DFT results

1. Mg10LaCa (Pmmm, no. 47): r²SCAN formation energy -0.05 eV per atom
2. Ga3YCa2 (P4/mmm, no. 123): PET-MAD-S 1.6 (machine-learned potential) formation energy -0.54 eV per atom
3. AlGa3O6 (R-3, no. 148): r²SCAN formation energy -2.37 eV per atom
4. SnPd8Mg2 (C2/m, no. 12): r²SCAN formation energy -0.49 eV per atom
5. C4H12F4O2S2Sn2 (P-1, no. 2): SevenNet-0+D3(BJ) (machine-learned potential) formation energy -0.82 eV per atom
6. RhHf2Ge (P2_1/m, no. 11): r²SCAN formation energy -0.79 eV per atom
7. Ag3AsSe3 (R3c): r²SCAN formation energy -0.14 eV per atom; vs experiment: formation enthalpy = -101.8 kJ/mol (powder, 298 K, EMF with solid electrolyte)
8. Ti2BN (Cmcm, no. 63): r²SCAN+rVV10 formation energy -1.50 eV per atom